Computed values

Formula & Symmetry & System & Theory & Remark & Volume per atom [Å³/atom] & measured \\
\hline
Ta$_{11}$Ru$_{4}$ & P4$_{2}$/mnm & - & DFT-PBEsol & - & 16.6 & - \\
KLuO$_{2}$ & P6$_{3}$/mmc & - & DFT-HSE06 & - & 15.5 & - \\
Mg5SeS4 & I4/mmm & - & DFT-r2SCAN & - & 18.2 & - \\
Sc$_{2}$Sn$_{2}$O$_{5}$ & P2$_{1}$/c & - & r²SCAN+rVV10 & - & 14.8 & - \\
Hf4Ru & I4/m & - & DFT-r2SCAN & - & 20.0 & - \\
chalcopyrite magnesium silicon arsenide & - & - & PET-MAD-S 1.6 (machine-learned potential) & - & 23.5 & - \\
Y$_{2}$PdZn$_{3}$ & Pmm2 & - & DFT-r2SCAN & - & 20.0 & - \\
HfInBiSe & P1 & - & r²SCAN+rVV10 & - & 25.3 & - \\
Co$_{3}$Pt & Imm2 & - & DFT-r2SCAN & - & 12.1 & - \\
MgPt$_{7}$Bi$_{2}$P$_{2}$ & I4/mmm & - & DFT-r2SCAN & - & 18.8 & - \\
orthorhombic tin monosulfide & Pnma & biaxially strained by +3% in the (100) plane & DFT-PBEsol & doubtful: it relaxed to a cell whose proportions differ from the given one's by over 8% & 24.3 & unstrained SnS (Pnma): volume = 24.54 Å³/atom (diffraction) \\
SrZrSi$_{2}$O$_{7}$ & C2 & - & DFT-r2SCAN & - & 12.9 & SrZrSi2O7 (P21/c): volume = 13.28 Å³/atom (295 K, diffraction) \\